DFT results

At the r²SCAN+rVV10 level, VTe2 (space group P-6m2) shows an atomic volume of 27.1 Å³/atom. Experiment gives VTe2 (C2/m) a volume of 24.47 Å³/atom (diffraction).

At the r2SCAN level, Al2NiPt (space group P4/mmm) shows an atomic volume of 13.1 Å³/atom.